{"compound": "Mg2V2O7", "space_group": "C2/m", "method": "HSE", "theoretical least direct gap [eV]": 4.18, "theoretical band gap with spin-orbit coupling [eV]": 3.99}
{"compound": "intermetallic MnNiPdPt", "space_group": "Pmmm", "method": "r²SCAN", "field gradient Vzz (Mn) [×10²¹ V/m²]": 1.26, "field gradient's asymmetry (Mn)": 0.74, "quadrupole coupling size (Mn) [MHz]": 10.0, "highest NQR line (Mn) [MHz]": 2.77, "field gradient Vzz (Ni) [×10²¹ V/m²]": 2.48, "field gradient's asymmetry (Ni)": 0.92}
{"compound": "antifluorite Na2Se", "space_group": "Fm-3m", "method": "r²SCAN and r²SCAN+rVV10", "static dielectric constant": 6.3}
{"compound": "cesium aluminum telluride CsAlTe2", "space_group": "C2/c", "system": "Zn atom occupying an Al lattice site (Zn_Al)", "method": "the study of a defect (r²SCAN+rVV10, against HSE06's band edges, with one trapped carrier's self-interaction removed)", "defect's formation energy in mid-gap, under the growth that favours it [eV]": -0.08}
{"compound": "zinc vanadium nitride Zn2VN3", "space_group": "Cmc21", "system": "at a temperature of 300 K", "method": "r²SCAN", "lattice thermal conductivity (a) [W/(m K)]": 27, "lattice thermal conductivity (b) [W/(m K)]": 27, "lattice thermal conductivity (c) [W/(m K)]": 29}
{"compound": "α-tin monoxide", "system": "F atom occupying an O lattice site (F_O)", "method": "r²SCAN+rVV10 with HSE06 band edges", "remark": "further charges may be stable", "transition level above valence band (+1/0) [eV]": 0.26, "transition level below conduction band (+1/0) [eV]": 0.01}
{"compound": "CrO6P2", "space_group": "C2/c", "method": "r²SCAN+U", "energy above hull [meV/atom]": 79, "density [g/cm³]": 2.58}
{"compound": "hafnium zirconium ruthenium silicide HfZr2Ru5Si2", "space_group": "P4/mbm", "method": "r²SCAN", "interband ε2 (0.5 eV)": 14, "interband ε2 (0.75 eV)": 12, "interband ε2 (1 eV)": 17, "interband ε2 (1.25 eV)": 21, "interband ε2 (1.5 eV)": 24, "interband ε2 (2 eV)": 25}
{"compound": "intermetallic Ag2ZnGa6", "space_group": "C2/m", "method": "r²SCAN", "unscreened plasma energy of free electrons [eV]": 6.29, "least unscreened plasma energy over polarisations [eV]": 5.21, "lowest plasmon [eV]": 12.68, "plasmonic quality −ε1/ε2 at 633 nm": 0.85, "sunlight absorbed by an opaque piece [%]": 20, "daylight through a 10 nm film [%]": 11}
{"compound": "strontium manganese plutonium oxide SrMnPuO6", "space_group": "P-31c", "method": "r²SCAN+U", "magnetisation [T]": 0.45}
{"compound": "intermetallic Y2CoGa", "space_group": "P21/m", "method": "r²SCAN", "net magnetic moment [μB per atom]": 0.00}
{"compound": "AgCu2F8", "space_group": "P21/c", "method": "r²SCAN", "bulk over shear modulus": 2.37, "longitudinal sound speed [km/s]": 3.25, "transverse sound speed [km/s]": 1.69, "mean sound speed [km/s]": 1.89, "Debye temperature [K]": 243, "minimum lattice thermal conductivity [W/(m K)]": 0.69}
{"compound": "ordered Al0.75Ga0.25N", "space_group": "Pm-3m", "method": "DFT-LDA", "theoretical smallest direct gap [eV]": 1.793, "observed": "Al0.75Ga0.25N (alloy, wurtzite, P63mc): band gap = 5.25 eV (film, 300 K, deep-UV photoluminescence)"}
{"compound": "zirconium molybdate", "space_group": "C2/m", "system": "uniaxial strain ∥ [001]: -0.8%", "method": "vdW-DF-cx", "hole mass (harmonic mean over directions) [m_e]": 2.224}
{"compound": "strontium zirconium oxide Sr2Zr7O16", "space_group": "R-3", "system": "Li atom occupying a Sr lattice site (Li_Sr), in the growth regime where the defect forms most readily", "method": "r²SCAN with HSE06 band edges", "formation energy with Fermi level at valence band top (charge +2) [eV]": -0.27, "formation energy with Fermi level at valence band top (charge +1) [eV]": 0.71, "formation energy with Fermi level at valence band top (charge -1) [eV]": 3.33}
{"compound": "Br3IO2Ru2", "space_group": "P1", "system": "constrained to the Nb2O2IBr3 lattice", "method": "rVV10", "density of states within about 0.2 eV of the Fermi level [states/eV per atom]": 0.511}